At the r2SCAN level, Ti3MoC4 (R-3m, No. 166) shows a reflectance (450 nm) of 47 %, a reflectance (550 nm) of 43 %, a reflectance (633 nm) of 43 % and a reflectance (650 nm) of 43 %.
At the r²SCAN+rVV10 with HSE06 band edges level, Sb2Se3(100) covered by orthorhombic CaSnO3(001) shows a valence offset (film less substrate) of -2.75 eV and a conduction offset (film less substrate) of 0.12 eV.
According to r²SCAN+U, K3FeAs2O6 (P-3m1, No. 164) has a net magnetic moment of 0.00 μB per atom.
At the r2SCAN level, Hf5ZnSb3 (P63/mcm, No. 193) shows a resistivity times mean free path along worst axis of 27.7 ×10⁻¹⁶ Ω m².
At the PET-MAD-S 1.6 (machine-learned potential) level, Al3GaN3P (Cm) shows a longitudinal speed of sound in a polycrystal of 8.697 km/s, a transverse speed of sound in a polycrystal of 4.924 km/s and an elastic Debye temperature of 698.0 K.
According to r2SCAN, Hf9TiSnO21 (P-1, No. 2) has a shear modulus of 86 GPa and a Young's modulus of 222 GPa.
According to r2SCAN, Ag8Ga2Sn (Imm2) has a states at the Fermi level of 0.27 per eV per atom.
According to r2SCAN, CePdAl (P-62m, No. 189) has an electrons per atom (filled shells, Ce 5d) of 2.2, a band centre from the Fermi level (filled shells, Ce 5d) of -2.28 eV, an electrons per atom (filled shells, Ce 4f) of 1.2, a band centre from the Fermi level (filled shells, Ce 4f) of -0.25 eV, an electrons per atom (filled shells, Pd 4d) of 9.2 and a band centre from the Fermi level (filled shells, Pd 4d) of -3.66 eV.
According to r²SCAN+rVV10, HgTe (mercury(II) telluride) (Pnma, No. 62) has a net magnetic moment of 0.00 μB per atom.
At the r2SCAN level, ZrNbAs (I4/mmm, No. 139) shows a plasma frequency of 4.21 eV, a rms Fermi velocity of 5.05 ×10⁵ m/s, a resistivity times mean free path of 14.7 ×10⁻¹⁶ Ω m², a lowest plasma frequency of 3.58 eV, a highest plasma frequency of 4.49 eV and a resistivity times mean free path along best axis of 13.4 ×10⁻¹⁶ Ω m².
At the r²SCAN+rVV10 level, Cs2MoOS3 (Pnma, No. 62) shows a quadrupole coupling size (O) of 0.091 MHz and a highest NQR line (O) of 0.026 MHz.
At the r2SCAN level, MnTiVSe4 (Cm) shows a mean on site force constant (Mn) of 66 N/m, a mean on site force constant (Ti) of 137 N/m, a mean on site force constant (V) of 131 N/m and a mean on site force constant (Se) of 122 N/m.
According to HSE06, Rb3K2InI6 (C2/m, No. 12) has a calculated band gap of 3.72 eV.
At the B3LYP level, chalcopyrite copper indium disulfide (I-42d, No. 122) shows a volume of 22.6 Å³ per atom. In experiments on it, the volume is 21.22 Å³/atom (diffraction).
At the HSE12+SOC level, Ba3MgN (Pm-3m, No. 221) shows a calculated band gap of 0.00 eV.
At the SG4 level, the neutral Cu vacancy (V_Cu) in Ta3Cu2 (I4/mmm, No. 139) (25-atom simulation cell, Cu-rich chemical potentials) (remark: doubtful: it includes the strain energy of another functional's geometry) shows a formation energy of 1.77 eV.
According to r2SCAN, TiVAg (I4/mmm, No. 139) has a resistivity times mean free path along worst axis of 16.5 ×10⁻¹⁶ Ω m².
At the r2SCAN level, the (110) face of Ba5Rh6O18 (Im-3, No. 204) shows a surface energy of 0.67 J/m².
According to r2SCAN, Co3Ir5 (C2/c) has a mean Bader basin volume (Co) of 9.7 Å³ and a mean Bader basin volume (Ir) of 15.2 Å³.
According to r²SCAN+rVV10, YPd3(111) on an YZn(111) substrate has a work of separation of 2.78 J/m², a shortest distance across of 2.54 Å and a contact potential of 0.36 eV.
At the r2SCAN level, BaNdGaO4 (P212121, No. 19) shows a shear modulus of 55.1 GPa, a Young's modulus of 142 GPa, a Poisson ratio of 0.29, a density of 6.66 g/cm³, a hydrostatic bulk modulus of 108 GPa and a universal anisotropy index of 0.49.
At the SCAN+rVV10 level, a neutral Hf vacancy (next to 2 C and 1 N) in Hf8C3N2 (C2/m) (26-atom cell, from the pure elements) (remark: doubtful: it includes the strain energy of another functional's geometry) shows a formation energy of 3.93 eV.
At the r²SCAN+rVV10 with HSE06 band edges level, Te-site I (I_Te) in Ca5MgTe6 (C2/m, No. 12) (4i site at (0.26, 0, 0.74), under the growth conditions most favorable for the defect) shows a formation energy with Fermi level in mid gap of -0.14 eV.
According to r²SCAN+rVV10, InTi4Te8 (R3m, No. 160) has a volume of 28.6 Å³ per atom.
According to r2SCAN, Sc8Ag (I4/mmm, No. 139) has a plasma frequency of 2.17 eV, a rms Fermi velocity of 2.09 ×10⁵ m/s, a resistivity times mean free path of 23.2 ×10⁻¹⁶ Ω m², a lowest plasma frequency of 1.50 eV, a highest plasma frequency of 3.11 eV and a resistivity times mean free path along best axis of 11.4 ×10⁻¹⁶ Ω m².
At the PET-OMat-S (machine-learned potential) level, Mo2NiSi2 (P4/mbm) shows a formation energy of -0.32 eV per atom.
At the r2SCAN level, the (10-11) face of HfZr2O3 (P-62m, No. 189) shows a surface energy of 1.67 J/m².
At the sX-LDA level, Mg3Sc2Au2Zn (P-4m2, No. 115) shows a calculated band gap of 0.00 eV.
According to r²SCAN+rVV10 with HSE06 band edges, the Te vacancy (V_Te) in Sr3TeS2 (Immm, No. 71) (defect formation energy minimized over growth conditions) (remark: further charges may be stable) has a formation energy with Fermi level at valence band top (charge +2) of -3.00 eV, a formation energy with Fermi level at valence band top (charge +1) of -2.02 eV and a formation energy with Fermi level at valence band top (charge 0) of 0.16 eV.
At the RPBE level, the (101) face of CuAu-I-type MnPd (slab: large) shows an adsorption energy of S by RPBE of -1.64 eV.
According to r2SCAN, K2Cr3As3 (Amm2, No. 38) has a mean field temperature of 1700 K and a magnon bandwidth of 433 meV.
According to HSE06+SOC, Ge5Te4Se (I4/mmm, No. 139) has a undoped conductivity over relaxation time (a, 300 K) of 0.027 ×10¹⁸ per Ω m s, a undoped conductivity over relaxation time (a, 600 K) of 1.1 ×10¹⁸ per Ω m s, a undoped conductivity over relaxation time (a, 900 K) of 5.3 ×10¹⁸ per Ω m s, a undoped conductivity over relaxation time (c, 600 K) of 0.82 ×10¹⁸ per Ω m s and a undoped conductivity over relaxation time (c, 900 K) of 3.8 ×10¹⁸ per Ω m s.